Computed values

We ran r2SCAN on the Rb₃AsO₄ (100) surface (Pnma) (outermost layer O, subsurface 2 Rb, from the bulk band edges) and found that its surface electron affinity is 1.39 eV.
When Rb₂CeMnO₄ (P2/m) is calculated with r2SCAN+U, the hole mass (at 2° from [10−1]) is 1.9 m_e, the hole mass (along b) is 8.6 m_e and the hole mass (at 11° from [101]) is 14 m_e.
When SrSnB₁₂ (Fm-3m) is calculated with HSE06, the computed band gap is 0.91 eV.
When NaAg₂AsO₄ (I-42m) is calculated with HSE06, the computed least direct gap is 2.29 eV and the computed band gap with spin-orbit coupling is 2.16 eV.
We ran r2SCAN on SrLuCuS₃ (Cmcm) and found that its formation energy is -1.92 eV/atom.
We ran r2SCAN on Sc₂CoAl₃ (P6₃/mmc) and found that its volume is 16.5 Å³/atom.
We ran rVV10 on AlBiCl₆ (P312) and found that its formation energy is -1.43 eV/atom.
We ran r2SCAN on La4NiIn (P21/m) and found that its electrons per atom (filled shells, La 5d) is 2.3, its band centre from the Fermi level (filled shells, La 5d) is -1.36 eV, its electrons per atom (filled shells, La 4f) is 0.1, its band centre from the Fermi level (filled shells, La 4f) is -1.15 eV, its electrons per atom (filled shells, Ni 3d) is 8.8 and its band centre from the Fermi level (filled shells, Ni 3d) is -2.20 eV.
When ZrPtZn (Pnma) is calculated with r2SCAN, the interband ε2 (3 eV) is 13 and the interband ε2 (5 eV) is 7.8.
We ran r2SCAN+rVV10 on Sr₄BiSbO (I4mm) and found that its formation energy is -1.79 eV/atom.
As measured, unstrained SiO2 (rutile (stishovite), P42/mnm) has a highest zone-centre phonon of 967 cm⁻¹ (Raman scattering). When coesite (SiO₂) ((100) in-plane biaxial strain of +1.2%) is calculated with PBEsol (remark: without LO-TO splitting), the highest zone-center phonon is 1171 cm-1.
When CaTi2O4 (Cmcm) (u: 6.5, double counting: following, bands: r2scan, kelvin: 600) is calculated with r2SCAN+DMFT at 600 K with U = 6.5 eV, the magnetic ions' share of the states at the poorer edge of the gap by DMFT, taken as 0 if there is no gap or a wide band sets it is 92 %.
When Ru₃PtAl₄ (Pmmm) is calculated with N12, the computed band gap is 0.00 eV.
When Li₂CaPaS₄ (I-4m2) is calculated with r2SCAN, the sizes of spin moments (with spin-orbit coupling, Pa) is 0.79 μB and the net spin moment (with spin-orbit coupling) is 0.92 μB per formula unit.
When CrGeSe3 (R-3) (at 600 K) is calculated with r2SCAN+rVV10, the lattice thermal conductivity within one 100 nm grain (a) is 5.4 W/(m K), the lattice thermal conductivity within one 100 nm grain (b) is 5.4 W/(m K) and the lattice thermal conductivity within one 100 nm grain (c) is 0.57 W/(m K).
We ran r2SCAN+rVV10 with HSE06 band edges on anti-Ruddlesden–Popper Ca₄Bi₂O(001) on tetragonal Ba₂OTe(001) and found that its valence offset (film less substrate) is 2.05 eV and its conduction offset (film less substrate) is 0.56 eV.